Ionization energy
- terbium: 5.86 eV
- dysprosium: 5.94 eV
- holmium: 6.02 eV
- erbium: 6.11 eV
- thulium: 6.18 eV
- ytterbium: 6.25 eV
- lutetium: 5.43 eV
- hafnium: 6.83 eV
- tantalum: 7.55 eV
- tungsten: 7.86 eV